Simulation summary

Crystal & Symmetry & Case & Method & Remark & Result & experimental value \\
\hline
Ba3TeO6 & R-3 & - & r2SCAN with spin–orbit coupling & - & valence spin splitting 0.00 meV; valence spin splitting coefficient α 0.00 eV Å; conduction spin splitting 0.00 meV; conduction spin splitting coefficient α 0.00 eV Å & - \\
Al2SiO5 glass & - & chromium substitutional on silicon & HSE06 & this method missed its lab check; a learned potential made the glass; HSE06 spreads holes too much in silica & standard deviation over sites of the vertical level above valence band (charge +1 to 0) 0.43 eV; standard deviation over sites of the vertical level above valence band (charge 0 to -1) 0.64 eV; standard deviation over sites of the vertical level above valence band (charge -1 to 0) 0.71 eV; standard deviation over sites of the vertical level above valence band (charge -2 to -1) 0.67 eV & - \\
BaBeGeO4 & Cm & - & r²SCAN & - & formation energy -2.7 eV/atom & - \\
C18H10F3NO6S4 & P-1 & - & rVV10 & - & volume 11 Å³/atom & volume = 11.74 Å³/atom (300 K, diffraction) \\